[r2SCAN+U] sodium ferrite (space group P4_12_12), Vac_Fe⁰ center, Fe-rich: change of net moment = 2 μB
[LDA] indium gallium antimonide (InGaSb2) (space group Pmc2_1), (110) surface plane, slab thickness = 15.4 Å (remark: doubtful: it includes the strain energy of another functional's geometry): surface energy = 0.5 J/m2
[r2SCAN] zirconium indium antimonide (Zr2InSb2) (space group P4/mbm): interband ε2 (0.5 eV) = 39, interband ε2 (0.75 eV) = 27, interband ε2 (1 eV) = 17, interband ε2 (1.25 eV) = 21, interband ε2 (1.5 eV) = 23, interband ε2 (2 eV) = 21
[r2SCAN] Co-Be compound Co2Be3 (space group Cmcm): formation energy = -0.2 eV/atom
[r2SCAN] Ag-Au-Al compound Ag4AuAl (space group Cmmm): shear modulus = 30.6 GPa, Young's modulus = 84.4 GPa, Poisson ratio = 0.38, density = 10.8 g/cm³, hydrostatic bulk modulus = 115 GPa, universal anisotropy index = 2.6
[r2SCAN] Hf-Pt-Al compound HfPtAl (space group P-62m): electrons per atom (filled shells, Hf 5d) = 2.9, band centre from the Fermi level (filled shells, Hf 5d) = -2.69 eV, electrons per atom (filled shells, Pt 5d) = 8.9, band centre from the Fermi level (filled shells, Pt 5d) = -4.35 eV, electrons per atom (filled shells, Al 3p) = 2.4, band centre from the Fermi level (filled shells, Al 3p) = -3.51 eV
[r2SCAN+rVV10 and r2SCAN] barium magnesium antimonide (Ba2MgSb2) (space group Cmc2_1) (remark: signs depend on the cell's orientation): piezoelectric stress coefficient (e15) = -0.03 C/m², piezoelectric stress coefficient (e24) = -0.27 C/m², piezoelectric stress coefficient (e31) = 0.03 C/m², piezoelectric stress coefficient (e32) = -0.33 C/m², piezoelectric stress coefficient (e33) = 0.45 C/m²
[HSE06] Ag2GeMgS4 (space group I-4), Vac_Ge center: transition level above valence band (+2/+1) = 0.98 eV, transition level below conduction band (+2/+1) = 1.45 eV
[r2SCAN+D3(BJ)-ATM] H4Lu2S2Sr (space group I4/mmm): volume = 14 Å³/atom
[PBEsol+U] strontium yttrium tungsten oxide (Sr2YWO6) (space group P2_1/c): strongest infrared line = 546 cm-1, strongest infrared line's intensity = 1415 km/mol, total infrared intensity = 10806 km/mol, highest polar longitudinal frequency = 711 cm-1
[HSE06] magnesium tantalum nitride (Mg2TaN3) (space group C2/c): volume = 12 Å³/atom
[r2SCAN] wurtzite GaN (space group P63mc), Li on Ga's site next to Li on Ga's site (remark: the host may rearrange around Li_Ga–Li_Ga(-1)): binding energy (positive if they attract) (Li_Ga(-1) + Li_Ga(0) → Li_Ga–Li_Ga(-1)) = 0.43 eV
[r2SCAN shifted to the HSE06 gap] barium gold fluoride (Ba2AuF6) (space group Cmce): refractive index at 589 nm (along a) = 1.68, refractive index at 589 nm (along b) = 1.69, refractive index at 589 nm (along c) = 1.63
[optB88-vdW] Hf2TiGe2 (space group P4/mbm), neutral C interstitial, 30-atom cell: density of states within about 0.4 eV of the Fermi level = 0.667 states/eV per atom
[MS0] cesium indium iodide (CsInI3) (space group R-3), under biaxial strain of +1.5% in the (0001) plane: volume = 47 Å³/atom
[HSEsol] barium calcium gallium oxide (BaCaGa4O8) (space group Imm2): volume = 14 Å³/atom; vs lab value: volume = 14.01 Å³/atom (293 K, diffraction)
[r2SCAN] monoclinic NiCo2Se4 (space group C2/m): shear modulus = 46.9 GPa, Young's modulus = 118 GPa, Poisson ratio = 0.26, density = 7.00 g/cm³, hydrostatic bulk modulus = 76.6 GPa, universal anisotropy index = 0.50
[r2SCAN+rVV10] Zr0.05Mo0.95S2 (space group R3m), randomly mixed alloy: volume = 18 Å³/atom
[HSE06+SOC] pyrite-type ruthenium(IV) sulfide, valence-band holes: Seebeck coefficient at 600 K (doping 1e+18 per cm³) = 875 μV/K, Seebeck coefficient at 600 K (doping 1e+19 per cm³) = 677 μV/K, Seebeck coefficient at 600 K (doping 1e+20 per cm³) = 478 μV/K, Seebeck coefficient at 600 K (doping 1e+21 per cm³) = 281 μV/K
[r2SCAN+rVV10] strontium hydrogen selenite (space group P-1): bulk over shear modulus = 1.92, longitudinal sound speed = 3.82 km/s, transverse sound speed = 2.12 km/s, mean sound speed = 2.36 km/s, Debye temperature = 296 K, minimum lattice thermal conductivity = 0.79 W/(m K)
[r2SCAN] YbPdAl2 (space group Cmcm): field gradient Vzz (Pd) = 6.82 ×10²¹ V/m², field gradient's asymmetry (Pd) = 0.61, quadrupole coupling size (Pd) = 109 MHz, highest NQR line (Pd) = 30.7 MHz, field gradient Vzz (Al) = 1.78 ×10²¹ V/m², field gradient's asymmetry (Al) = 0.40
[BEEF-vdW] Ba-La compound Ba3La (space group Pm-3m): volume = 53 Å³/atom
[r2SCAN] Fe-Co compound Fe4Co3 (space group R3m): interband ε2 (3 eV) = 16, interband ε2 (5 eV) = 5.6
[r2SCAN+rVV10 with HSE06 band edges] GeO4Pd (space group C2/m), Vac_Pd center: zero phonon line (electron capture at charge +1) = 1.92 eV, relaxation energy (electron capture at charge +1) = 1.40 eV